First-principles data

YAG (YAG) [Ia-3d] | vdW-DF3-opt2 | orientation-averaged shear modulus G 107 GPa | Young's modulus of a randomly oriented polycrystal 267 GPa | isotropic Poisson ratio ν 0.252 | single-crystal elastic constant C11 318 GPa | single-crystal elastic constant C12 109 GPa | single-crystal elastic constant C13 109 GPa [experiment: shear modulus 113 GPa, Young's modulus 290 GPa (garnet, ceramic, slight Al excess, contains alumina inclusions), Poisson's ratio 0.25 (garnet, single crystal, average from measured elastic constants, Brillouin scattering), C11 333.2 GPa (garnet, single crystal, 298 K), C12 106.4 GPa (cubic, single crystal, 298 K)]
hcp lutetium | vdW-DF3-opt2 | orientation-averaged shear modulus G 34.5 GPa | Young's modulus of a randomly oriented polycrystal 84.2 GPa | isotropic Poisson ratio ν 0.221 | single-crystal elastic constant C11 97.3 GPa | single-crystal elastic constant C12 29.2 GPa | single-crystal elastic constant C13 24.5 GPa [experiment: shear modulus 27.2 GPa (hcp, 300 K), Young's modulus 68.4 GPa (hcp), Poisson's ratio 0.261 (polycrystal, 295 K), C11 90.25 GPa (hcp, single crystal, 77.2 K), C12 32 GPa (hcp, single crystal, 300 K), C13 28 GPa (hcp, single crystal, 300 K)]
NaCl-type rubidium iodide | PBE | orientation-averaged shear modulus G 4.84 GPa | Young's modulus of a randomly oriented polycrystal 12.4 GPa | isotropic Poisson ratio ν 0.280 | single-crystal elastic constant C11 21.8 GPa | single-crystal elastic constant C12 3.2 GPa | single-crystal elastic constant C13 3.2 GPa [experiment: shear modulus 4.99 GPa (rock salt, 295 K, Hill average of measured single-crystal constants, ultrasonic pulse), Young's modulus 13.04 GPa (NaCl structure, polycrystal, 298 K, Voigt-Reuss-Hill average of single-crystal constants, from single-crystal elastic constants), Poisson's ratio 0.304 (rock salt, 295 K, Hill average of measured single-crystal constants, ultrasonic pulse), C11 25.6 GPa (single crystal, 298 K, adiabatic), C12 3.82 GPa (cubic, single crystal, 300 K)]
matlockite-type lead fluorobromide | BEEF-vdW | orientation-averaged shear modulus G 10.8 GPa | Young's modulus of a randomly oriented polycrystal 27.1 GPa | isotropic Poisson ratio ν 0.250 | single-crystal elastic constant C11 58.7 GPa | single-crystal elastic constant C12 23.4 GPa | single-crystal elastic constant C13 12.8 GPa
half-Heusler titanium nickel tin | BLYP | orientation-averaged shear modulus G 58.9 GPa | Young's modulus of a randomly oriented polycrystal 150 GPa | isotropic Poisson ratio ν 0.272 | single-crystal elastic constant C11 190 GPa | single-crystal elastic constant C12 69.6 GPa | single-crystal elastic constant C13 69.6 GPa [experiment: shear modulus 67.5 GPa (half-Heusler, isotropic polycrystal, printed as c44, RUS), Young's modulus 171.6 GPa, Poisson's ratio 0.271 (half-Heusler, polycrystal, RUS)]
cerium phosphate [P2_1/c] | HSE06+D3 | orientation-averaged shear modulus G 58.9 GPa | Young's modulus of a randomly oriented polycrystal 153 GPa | isotropic Poisson ratio ν 0.296 | single-crystal elastic constant C11 269 GPa | single-crystal elastic constant C12 74.6 GPa | single-crystal elastic constant C13 73.4 GPa [experiment: shear modulus 58 GPa (polycrystal), Young's modulus 150 GPa (polycrystal)]
Bi2ZnB2O7 [Pba2] | revPBE+D3 | orientation-averaged shear modulus G 45.2 GPa | Young's modulus of a randomly oriented polycrystal 118 GPa | isotropic Poisson ratio ν 0.307 | single-crystal elastic constant C11 166 GPa | single-crystal elastic constant C12 69.2 GPa | single-crystal elastic constant C13 69.5 GPa
antifluorite diberyllium boride [Fm-3m] | r2SCAN0 | orientation-averaged shear modulus G 104 GPa | Young's modulus of a randomly oriented polycrystal 253 GPa | isotropic Poisson ratio ν 0.221 | single-crystal elastic constant C11 246 GPa | single-crystal elastic constant C12 104 GPa | single-crystal elastic constant C13 104 GPa [experiment: shear modulus 123 GPa (ceramic, ultrasonic velocity)]
B1 silver chloride | B3LYP | orientation-averaged shear modulus G 7.63 GPa | Young's modulus of a randomly oriented polycrystal 21.4 GPa | isotropic Poisson ratio ν 0.404 | single-crystal elastic constant C11 45.1 GPa | single-crystal elastic constant C12 33.4 GPa | single-crystal elastic constant C13 33.4 GPa [experiment: shear modulus 7.1 GPa, Young's modulus 20 GPa, Poisson's ratio 0.41 (cerargyrite), C11 60.1 GPa (NaCl type, single crystal, 298 K), C12 36.2 GPa (single crystal, 293 K, ultrasonic)]